Q: What does LAK give for tetragonal Pb2CsBr5 (I4/mcm)?
A: The compression modulus is 16 GPa.
In the lab, Pb2CsBr5 (I4/mcm) shows a bulk modulus of 11.5 GPa (tetragonal layered, high-pressure diffraction).

Task: estimate the r2SCAN+rVV10 result for Y6Te2Se (C2/m).
Answer: compression modulus 62 GPa

Task: estimate the PBEsol result for Mg2Ba2AsSbF2 (P4mm).
Answer: compression modulus 45 GPa

Task: estimate the r2SCAN result for Al3InY4 (P4/mmm).
Answer: compression modulus 65 GPa

Q: What does r2SCAN give for Ni2ScLaGe2 (P-3m1)?
A: The compression modulus is 110 GPa.

Task: estimate the r2SCAN result for HfNi2Si (P63/mmc).
Answer: compression modulus 197 GPa

Task: estimate the PET-MAD-S 1.6 (machine-learned potential) result for CdZn4S4Te (R3m).
Answer: compression modulus 64 GPa

Task: estimate the r2SCAN result for In2RhCo3Ti2 (P42/mcm).
Answer: compression modulus 159 GPa

Task: estimate the PBEsol result for AlIn3N2As2 (P3m1) (remark: doubtful: the cell is unstable against strain in DFT).
Answer: compression modulus 79 GPa

Q: What does r2SCAN give for SnMgSc6 (P4/mmm)?
A: The compression modulus is 60 GPa.

Q: What does HSE06 give for ScCdPS (R3m)?
A: The compression modulus is 63 GPa.

Q: What does r2SCAN+rVV10 give for Ti3Ge (I-4)?
A: The compression modulus is 131 GPa.

Q: What does r2SCAN give for SrCaBe4N4 (P-3m1)?
A: The compression modulus is 153 GPa.

Task: estimate the RPBE, Reuss's bound, as under hydrostatic pressure result for zircon-type VCeO4.
Answer: compression modulus 75 GPa
In the lab, it shows a bulk modulus of 118.9 GPa (zircon, high-pressure powder XRD).

Q: What does r2SCAN give for CrSi2 (I4/mmm)?
A: The compression modulus is 215 GPa.
When CrSi2 (P6222) is measured, the bulk modulus is 172 GPa (single crystal).

Task: estimate the r2SCAN result for ZrTi2Cu (P4/mmm).
Answer: compression modulus 116 GPa